First-principles data

formula & symmetry & expt. & functional & r2SCAN gap without SOC [eV] \\
\hline
HfSnTe4 & Cmc21 & - & r²SCAN & 0.37 \\
Bi5O7I & Ibca & band gap 2.59 eV (orthorhombic, powder, UV-Vis diffuse reflectance) & r²SCAN & 3.19 \\
cesium sodium zinc telluride (CsNaZnTe$_{2}$) & C2/c, no. 15 & - & r²SCAN & 2.48 \\
C8H10N4O5 & P-1 & - & r²SCAN & 2.90 \\
barium aluminum oxide (BaAl$_{4}$O$_{7}$) & Pnma, no. 62 & - & r²SCAN & 5.06 \\
lithium barium titanium sulfide (Li$_{2}$BaTiS$_{4}$) & I-42m, no. 121 & - & r²SCAN & 2.40 \\
Ti$_{2}$O(PO$_{4}$)$_{2}$·H$_{2}$O & P2$_{1}$, no. 4 & - & r²SCAN & 3.41 \\
sodium niobium phosphide (Na$_{7}$NbP$_{4}$) & Pmn2$_{1}$, no. 31 & - & r²SCAN & 1.55 \\
coesite (SiO2) & C2/c & SiO2 (amorphous, fused silica): band gap 8.9 eV & r²SCAN & 6.53 \\
C21H15ClO & Cc & - & r²SCAN & 2.28 \\
silver tin selenide (Ag$_{2}$Sn$_{3}$Se$_{4}$) & C2/m, no. 12 & - & r²SCAN & 0.37 \\
Bi2CoAlO6 & R3 & - & r²SCAN & 1.55 \\